With r2SCAN, we obtain for Ca₂Zn₂Ga in C2/m, No. 12 an elastic shear modulus of 27.0 GPa, a Young's modulus (Y) of 67.6 GPa, a Poisson ratio (ν) of 0.25, a density of 4.07 g/cm^3, an inverse volume compressibility of 45.0 GPa and a universal elastic anisotropy index of 0.17.
With r2SCAN+rVV10, we obtain for Cs₃Cd₂Br₂Cl₅ in I4/mmm, No. 139 a splitting of the top two valence bands of 0.09 eV.
Calculations on ZrRu4Ga3 in R-3m with r2SCAN yield a density of electronic states at εF of 0.70 per eV per atom.
With r2SCAN, we obtain for the 99Ru Mössbauer resonance in La₄RuSn₂ in C2/m, No. 12 a Ru Mössbauer isomer shift with respect to ruthenium metal of 0.27 mm/s, a quadrupole coupling eQV_zz at the Ru site of 0.98 mm/s, an electric field gradient Vzz at Ru of 12.6 ×10²¹ V/m² and a (Vxx − Vyy)/Vzz at the Ru site of 0.84.
With PBEsol + SOC, we obtain for TaNb₂Mo₃ in P4/mmm, No. 123 an a-axis resistivity at room temperature of 4.3 uOhm cm and a c-axis resistivity at room temperature of 5.5 uOhm cm.
With r2SCAN, we obtain for Sc₂Ir₂B in Pmmm, No. 47 a density of 10.29 g/cm^3, an energy above the lowest-energy combination of other phases of 250 meV atom⁻¹, an atomization energy per atom of 6.47 eV/atom and an electronic density of states at the Fermi level N(EF) of 0.45 per eV per atom.
With PBEsol, we obtain for CaIrGaAl in R3m, No. 160 a lowest optical phonon frequency at Γ (imaginary shown as negative) of 122.2 cm⁻¹, an ab-plane electron-phonon resistivity at room temperature of 14.70 uOhm cm, a c-axis electron-phonon resistivity at room temperature of 213.8 uOhm cm, a λ of 0.372 and a conduction-electron mean free path at room temperature of 9.346 nm.
Calculations on CuP4 in P21/c with r2SCAN yield an electric field gradient Vzz at Cu of -1.40 ×10²¹ V/m², a (Vxx − Vyy)/Vzz at the Cu site of 0.41, an absolute value of the nuclear quadrupole coupling constant of copper of 7.46 MHz and a highest Cu NQR frequency of 3.83 MHz.
Calculations on Ce₂Rh₃Be in R-3m, No. 166 with r2SCAN yield an electric field gradient Vzz at Rh of 18.5 ×10²¹ V/m², a (Vxx − Vyy)/Vzz at the Rh site of 0.50, an electric field gradient Vzz at Be of -0.39 ×10²¹ V/m², a (Vxx − Vyy)/Vzz at the Be site of 0.00, an absolute value of the nuclear quadrupole coupling constant of beryllium of 0.494 MHz and a highest Be NQR frequency of 0.247 MHz.
Calculations on PbGa₂O₅ in Cmcm, No. 63 with r2SCAN yield a mean atomic volume of 12 Å3/atom.
Calculations on Hg2TeF5 in Cm with a sum over the Fermi surface (r2SCAN on LDA's structure, without spin-orbit coupling) yield a root-mean-square band velocity at EF of 8.48 10⁵ m/s, a resistivity–MFP product of 86.1 10⁻¹⁶ Ω m², a ρ0λ along the optimal transport axis of 49.5 10⁻¹⁶ Ω m² and a spin polarization of the current (negative for minority spin) of 0.00 %.
With HISS, we obtain for FePdRhGe in F-43m (remark: doubtful: the run may have ended in a false, metastable or unconverged electronic or spin state) a lowest optical phonon frequency at Γ (imaginary shown as negative) of -296.4 cm⁻¹.
With r2SCAN, we obtain for substitutional arsenic on the phosphorus site in LaPd₅P in P4/mmm, No. 123 (1 in 4) a lattice parameter a of 4.106 angstrom, a c lattice constant of 7.190 angstrom, a mean dopant–neighbour distance over the 8 closest atoms of 2.540 angstrom and a change in cell volume per atom of 1.032 %.
Calculations on C₁₂H₂₄Cl₂CuN₄O₁₈Sr₂ in P-1, No. 2 with r2SCAN+rVV10 yield a width of the fully spin-polarized energy window below the VBM of 0.28 eV and an opposite-spin conduction band edge above the CBM of 0.57 eV.
With AM05, we obtain for Zr3N2 in R-3m (at 1.5 GPa) a mean atomic volume of 14 Å3/atom.
With r2SCAN+rVV10, we obtain for PtHgCd₂ in Fm-3m, No. 225 a mean atomic volume of 19 Å3/atom.
Calculations on ScMo4 in I4/m with r2SCAN yield a n(Sc 3d) per atom summed over filled states of 1.9, an occupied Sc 3d band centre relative to EF of -1.77 eV, a n(Mo 4d) per atom summed over filled states of 5.2 and an occupied Mo 4d band centre relative to EF of -2.31 eV.
With PBEsol, we obtain for Ba₂Bi₃ in Immm, No. 71 an elastic shear modulus of 17 GPa and a Young's modulus (Y) of 45 GPa.
With HSE06, we obtain for Fr₂CaH₄ in I4/mmm, No. 139 a computed minimum direct band gap of 3.72 eV, a computed band gap with SOC of 3.65 eV and a computed lowest direct bandgap including spin-orbit interaction of 3.68 eV.
Calculations on a (201) slab of Fe₂SnS₄ in P-42m, No. 111 with r2SCAN yield a valence band maximum below the vacuum level of 5.4 eV.
With r2SCAN, we obtain for Ca2BiInO6 in R-3 a maximum phonon frequency of 668 cm⁻¹, a frequency of the highest longitudinal optical (LO) mode at the Γ point of 659 cm⁻¹, an average phonon frequency of 302 cm⁻¹, a Debye temperature from the mean phonon frequency of 579 K, a width of the largest phonon bandgap of 49 cm⁻¹ and a ZPVE of 56.1 meV atom⁻¹.
Calculations on Au in Im-3m with TPSS yield a mean atomic volume of 17 Å3/atom. Experiment gives Au (Fm-3m) a volume of 16.96 Å³/atom (diffraction).
With r2SCAN + SOC, we obtain for PbS in Cmcm, No. 63 a valence-band spin splitting of 0.00 meV, a valence-band spin-splitting coefficient α of 0.00 eV Å, a conduction-band spin splitting of 0.00 meV and a SOC-induced spin-splitting parameter α (conduction band) of 0.00 eV Å.
Calculations on holes in TaNbO₅ in Cc, No. 9 with r2SCAN + SOC yield a thermopower S with 1e+18 carriers/cm³ at room temperature of 660 uV/K, a thermopower S with 1e+19 carriers/cm³ at room temperature of 462 uV/K, a thermopower S with 1e+20 carriers/cm³ at room temperature of 273 uV/K and a thermopower S with 1e+21 carriers/cm³ at room temperature of 124 uV/K.